DFT (r2SCAN) run on Ti3Pd2PtGe2Si (Amm2, #38) (remark: doubtful: the average over energy may be far from the value at the Fermi level itself, and can even change the other way) finished: density of electronic states g(E) within roughly 0.4 eV on either side of the Fermi level = 0.594 states/eV per atom
r2SCAN+rVV10 shifted to the HSE06 gap run on SrAs2S4 (Cc) finished: refractive index for 589 nm light polarised parallel to the b-axis = 2.70, 589 nm index of refraction with vibration direction nearly normal to (001) = 2.75, principal refractive index at 589 nm (6° from a) = 2.96
r2SCAN+rVV10 run on cubic antiperovskite Sr3PN finished: cell volume per atom = 25.4 Å³/atom
r2SCAN with HSE06 band edges run on Al4GeO8 (C2/m, #12), substitutional Sb on the Ge site finished: ZPL position for hole capture by a center of charge -1 = 4.63 eV, relaxation energy for hole capture in charge state -1 = 1.54 eV, average phonon energy for hole capture in charge state -1 = 68 meV, lower bound on the electron–phonon coupling strength (Huang–Rhys S) for hole capture at defect charge -1 = 22.7, classical barrier for nonradiative hole capture in charge state -1 = 1.55 eV, PL peak position for radiative hole capture by the -1 charge state = 3.09 eV
DFT (r2SCAN) run on Y3Ge2Si2 (C2/m) finished: rigidity modulus = 50.4 GPa, Young's modulus (Y) = 127 GPa, transverse contraction ratio = 0.25, crystal density = 5.23 g/cc, K = 83.1 GPa, universal anisotropic index = 0.90
DFT (r2SCAN) run on BaRh2Ga2 (Fddd, #70) finished: electron occupation of the 5p subshell per barium atom = 5.9, mean energy of the filled barium 5p states measured from the Fermi level = -13.44 eV, electron occupation of the 4d subshell per rhodium atom = 8.5, mean energy of the filled rhodium 4d states measured from the Fermi level = -2.26 eV, electron occupation of the 4s subshell per gallium atom = 1.3, mean energy of the filled gallium 4s states measured from the Fermi level = -6.47 eV
r2SCAN+U run on CrSnO4 (P21/c, #14), at a temperature of 300 K finished: lattice contribution to the thermal conductivity = 16 W/m-K, κ_lat without phonon-isotope scattering = 16 W/m-K, κL at 100 nm grain size = 9.3 W/m-K, phonon thermal diffusivity Dph = 5.6 mm²/s, volumetric heat capacity at constant volume = 2.83 MJ/(m³ K), Cv-weighted anharmonic phonon linewidth as % of frequency = 1.3
vdW-DF-cx run on Zr2SiAsTe2 (P-4m2, #115) (remark: doubtful: it includes the strain energy of another functional's geometry) finished: heat of formation = -0.89 eV atom⁻¹
r2SCAN+rVV10 run on Sb2Te(0001) (P-3m1)/Ag5SbS4(110) (Cmc21) stack finished: d_min (film–substrate) = 2.94 Å, interface dipole barrier = -0.47 eV
hybrid DFT (HSE06) run on SrCuScSe2S (Cmcm, #63), substitutional N on the Se site (remark: further charges may be stable) finished: (0/−) thermodynamic transition level above the valence band edge = 0.09 eV, (0/−) thermodynamic transition level below the conduction band edge = 1.53 eV
DFT (PBEsol) run on Ti2Ag5Au (Cmmm) (remark: doubtful: the cell and its end members may not have kept one structure) finished: formation energy referenced to the I4/mmm phases of TiAu3 and TiAg3 = -7.853 meV atom⁻¹
DFT (PBEsol) run on InBi (F-43m, #216) finished: total magnetic moment per atom = 0.00 Bohr magnetons per atom
DFT (PBEsol) run on SnC (P3m1) (remark: without LO-TO splitting) finished: highest phonon wavenumber at q = 0 (without LO–TO splitting) = 653 cm^-1
hybrid DFT (HSE06) run on AgNiPtO4 (Imma, #74) finished: largest unsigned sphere-projected magnetic moment among nickel sites = 1.27 μB, largest unsigned sphere-projected magnetic moment among oxygen sites = 0.13 μB
DFT (r2SCAN) run on Al2Si2O7 (P-1), temperature: 300 finished: phonon thermal conductivity κph in the direction where it is highest, from the Boltzmann equation with r2SCAN at 300 K = 27.23 W/m-K, mean κ_lat at 300 K with no phonon–isotope scattering (r2SCAN phonon BTE) = 24.98 W/m-K, τ_4ph⁻¹/τ_tot⁻¹ for heat-carrying modes (r2SCAN-BTE, T = 300 K) = 8.7 %, κ-weighted median phonon MFP (r2SCAN, BTE, 300 K) = 115.3 nm, κL along a at 300 K (BTE, r2SCAN) = 25.93 W/m-K, κ_lat,b (300 K, BTE, r2SCAN) = 22.83 W/m-K
DFT (r2SCAN) run on Sc2InGe (P21/m) finished: Vzz at the In nucleus = -13.8 ×10²¹ V/m², In-site field-gradient asymmetry parameter = 0.74, unsigned quadrupole coupling constant (QCC) of In = 257 MHz, highest In NQR frequency = 40.8 MHz, Vzz at the Ge nucleus = 5.71 ×10²¹ V/m², Ge-site field-gradient asymmetry parameter = 0.31
HSE06 + SOC run on Sr3P4O13 (P-1, #2), valence-band holes (remark: The holes are so heavy that they may hop rather than move in bands, which the calculation assumes) finished: S at carrier concentration 1e+18 cm⁻³ and T = 600 K = 745 μV K⁻¹, S at carrier concentration 1e+19 cm⁻³ and T = 600 K = 546 μV K⁻¹, S at carrier concentration 1e+20 cm⁻³ and T = 600 K = 347 μV K⁻¹, S at carrier concentration 1e+21 cm⁻³ and T = 600 K = 142 μV K⁻¹
DFT (PBEsol) run on Fe4CoPdMn2 (I4/mmm, #139) (remark: doubtful) finished: cell volume per atom = 11.1 Å³/atom
hybrid DFT (HSE06) run on SrBaSi (P42/mmc, #131) (remark: doubtful: it includes the strain energy of another functional's geometry) finished: heat of formation = -0.35 eV atom⁻¹
DFT (r2SCAN) run on Ba8Pt4Sc3O18 (Pm-3m, #221) finished: first-neighbor distance r(Pt–O) = 2.00 Å, first-neighbor distance r(Sc–O) = 2.09 Å, first-neighbor distance r(Ba–O) = 2.77 Å
hybrid DFT (HSE06) run on RbNaSiS3 (P-1, #2) finished: theoretical minimum direct band gap = 4.25 eV, theoretical band gap including spin-orbit coupling = 4.16 eV
optB86b-vdW run on monoclinic CuF2 finished: spin moment per Cu atom = 0.61 μB; vs observed: ordered moment 0.75 μB (monoclinic distorted rutile, for Cu, neutron powder diffraction)
rVV10 run on Rb2ZrCl6 (R-3, #148), +3.6% (11-20) biaxial strain (remark: doubtful: the cell's symmetry or starting geometry may have kept it from a lower structure) finished: elastic strain energy = 7.219 meV atom⁻¹, mean biaxial stress (tension positive) = 1.068 GPa
r2SCAN+rVV10 run on C16H14Cu2I2S2 (P-1) finished: rigidity modulus = 6.2 GPa, Young's modulus (Y) = 16.2 GPa, transverse contraction ratio = 0.30, crystal density = 2.40 g/cc, K = 13.2 GPa, universal anisotropic index = 1.8
DFT (r2SCAN) run on NaIrIn3 (Cmmm, #65) finished: real permittivity ε′ at 633 nm = 0.04, imaginary part of the dielectric function at 633 nm = 22
hybrid DFT (HSE06) run on BSb (F-43m) finished: HSE06 density-of-states hole mass mdh = 0.52 m_e, Nv*K* for holes (HSE06) = 2.1, HSE06 hole effective mass along the lightest direction = 0.32 m_e, maximum effective mass of holes over all directions with the HSE06 hybrid functional = 0.32 m_e, min[E_VB1(k) − E_VB2(k)] for the top two valence bands near the VBM (HSE06) = 0.00 eV, assured hole Fermi surface complexity factor (HSE06) = 2.1
DFT (r2SCAN) run on Ti4C2AsSe (P-6m2, #187) finished: density of electronic states g(E) within roughly 0.2 eV on either side of the Fermi level = 0.417 states/eV per atom
DFT (r2SCAN) run on TaIr2Zn (I4/mmm, #139) finished: crystal density = 17.67 g/cc, decomposition energy ΔEd (compound minus competing phases) = -59 meV atom⁻¹, cohesive energy Ec = 6.56 eV atom⁻¹, N(EF) = 0.25 per eV per atom
DFT (r2SCAN) run on CrMoNi8 (P4/m, #83) finished: lowest optical phonon frequency at Γ (imaginary shown as negative) = 158.2 cm^-1
DFT-LDA run on Ni3In2 (P-3m1, #164) (remark: doubtful: it includes the strain energy of another functional's geometry) finished: heat of formation = -0.04 eV atom⁻¹
r2SCAN+rVV10 run on KPuSiSe4 (P-1, #2) finished: total magnetic moment per atom = 0.71 Bohr magnetons per atom
SevenNet-0 (machine-learned potential) run on HfTaAl2 (Cmmm, #65), same cell size and shape as TiTaAl2 (remark: without LO-TO splitting) finished: highest phonon wavenumber at q = 0 (without LO–TO splitting) = 345 cm^-1